DFT (r2SCAN) predicts that Ce2AuZnSi2 in #187 (remark: doubtful: the cell isn't fully relaxed) has a formation energy of -0.7 eV per atom.

hybrid DFT (HSE06) gives a double perovskite Ca2AlTaO6(010) slab (terminated by 2 O, with Ca beneath, from the bulk band edges) a surface ionization energy of 7.9 eV.

r²SCAN+rVV10 gives Zr4SiTe5 in #12 a reflectance (450 nm) of 33 %, a reflectance (550 nm) of 41 %, a reflectance (633 nm) of 44 % and a reflectance (650 nm) of 45 %.

DFT (r2SCAN) gives CaBi2TeO8 in #65 an absorption of a small sphere in water (400 to 700 nm) of 9.5 μm²/μm³ and an absorption of a small sphere in water (700 to 1350 nm) of 14 μm²/μm³.

r²SCAN+rVV10 gives BiSn4Se5 in I4 a states at the Fermi level of 0.30 per eV per atom.

r²SCAN+rVV10 with HSE06 band edges predicts that cubic RuSi(100) on top of TiO2(100) [P4_2/mnm] has a valence offset (film less substrate) of 2.69 eV and a conduction offset (film less substrate) of 0.0161 eV.

r²SCAN+rVV10 gives C10H8N4 in #2 a mean Bader charge (C) of 0.28 e, a mean Bader charge (H) of 0.09 e and a mean Bader charge (N) of -0.88 e.

r²SCAN+rVV10 predicts that C11H13N2O2PS in P-1 has a calculated band gap of 3.2 eV.

r²SCAN+rVV10 gives CsTlCeBr6 in #163 a field gradient Vzz (Ce) of -0.132 ×10²¹ V/m², a field gradient's asymmetry (Ce) of 0.00, a field gradient Vzz (Br) of 7.37 ×10²¹ V/m², a field gradient's asymmetry (Br) of 0.67, a quadrupole coupling size (Br) of 55.0 MHz and a highest NQR line (Br) of 29.5 MHz.

r²SCAN+rVV10 gives C12H10Hg in #14 a calculated band gap of 4.0 eV.

DFT (r2SCAN) predicts that B2 ScAl in #221 has a states at the Fermi level per eV per atom of its element (Sc 3d) of 0.53 and a states at the Fermi level per eV per atom of its element (Al 3p) of 0.093.

DFT-PBEsol gives MgPt2Al in #139 a volume of 15 Å³ per atom.

r²SCAN+rVV10 predicts that Ba3SiS5 in #140 has a bulk over shear modulus of 1.69, a longitudinal sound speed of 4.44 km/s, a transverse sound speed of 2.56 km/s, a mean sound speed of 2.84 km/s, a Debye temperature of 283 K and a minimum lattice thermal conductivity of 0.60 W/(m K).

PET-OMAD-S (machine-learned potential) predicts that La4Ga2Pb3Ge3 in #5 has a formation energy of -0.5 eV per atom.

r²SCAN+rVV10 predicts that MnAuF6 in #148 has a density of states within about 0.2 eV of the Fermi level of 0.457 states/eV per atom, a spin polarisation near the Fermi level of 100 % and a largest spin moment on one atom of 2.690 μB.

HSE06+D3 predicts that zinc-blende GaN in #216 (remark: without LO-TO splitting) has a highest zone-center phonon frequency of 568 cm⁻¹. As measured, it has a highest zone-centre phonon of 552 cm⁻¹.

r²SCAN+rVV10 gives GaNbO4 in #82 an energy above hull of 209 meV/atom, a cohesive energy of 5.95 eV/atom and a density of 2.68 g/cm³.

DFT (LDA) gives CsScMnI6 in #149 a net magnetic moment of 0.6 μB per atom.

DFT (r2SCAN) gives ScMg2Au2Zn2 in R-3m an absorption of a small sphere in water (400 to 700 nm) of 22 μm²/μm³ and an absorption of a small sphere in water (700 to 1350 nm) of 4.8 μm²/μm³.

r²SCAN+D4 predicts that AlCu in #191 has a density of states within about 0.2 eV of the Fermi level of 0.284 states/eV per atom.

hybrid DFT (HSE06) predicts that Ca2CuFeO3S in P4/nmm has a calculated least direct gap of 2.55 eV.

rev-vdW-DF2 predicts that an Ir3Sn4(10-11) slab in #166 (10.7 Å film) (remark: doubtful: it includes the strain energy of another functional's geometry) has a surface energy of 1.1 J/m².

the Boltzmann equation for a metal (r²SCAN, scaled by Ziman's formula, with PBEsol's spin-orbit correction) predicts that AcIn3 in P63/mmc (spin-orbit: if heavy) has a phonon-limited resistivity at 77 K by Ziman's formula in r2SCAN, with any correction for spin-orbit coupling of 6.32 μΩ cm.

r²SCAN+SOC gives Ca2ZnSn in #225 a volume of 27 Å³ per atom.

DFT-PBEsol gives ZrNi2Cd3 in P6/mmm a density of states within about 0.2 eV of the Fermi level of 0.777 states/eV per atom, a shear modulus (Hill average) of 39.90 GPa, a Young's modulus (Hill average) of 107.9 GPa, an elastic constant C11 of 164.5 GPa, an elastic constant C12 of 110.9 GPa and an elastic constant C13 of 86.98 GPa.

DFT (r2SCAN) predicts that Sr5Rh2Ag2 in #64 has a plasma frequency of 1.84 eV, a rms Fermi velocity of 2.78 ×10⁵ m/s, a resistivity times mean free path of 42.9 ×10⁻¹⁶ Ω m², a lowest plasma frequency of 1.71 eV, a highest plasma frequency of 1.96 eV and a resistivity times mean free path along best axis of 38.1 ×10⁻¹⁶ Ω m².

r²SCANh gives Pb8Zr4Ti3SnO24 in #107 a volume of 14 Å³ per atom.

r²SCAN+U predicts that K2Mn(CO3)2 in #166 has a mean electron effective mass of 1.10 electron masses.

r²SCAN+rVV10 gives Ca2MgBiSb in #36 (at 300 K) a lattice thermal conductivity within one 100 nm grain (a) of 1.1 W/(m K), a lattice thermal conductivity within one 100 nm grain (b) of 0.68 W/(m K) and a lattice thermal conductivity within one 100 nm grain (c) of 0.65 W/(m K).

DFT (r2SCAN) gives La2Ni2Sn3 in #63 a mean Bader basin volume (La) of 23.0 Å³, a mean Bader basin volume (Ni) of 16.6 Å³ and a mean Bader basin volume (Sn) of 28.3 Å³.

r²SCAN+rVV10 gives In2SnBr2Cl2 in #12 an energy above hull of 76 meV/atom, a cohesive energy of 2.94 eV/atom, a density of 4.34 g/cm³ and a formation energy with spin-orbit coupling of -0.876 eV/atom.

DFT (r2SCAN) predicts that La4B2N5 in #12 has an elastic constant (C46) of 1.1 GPa.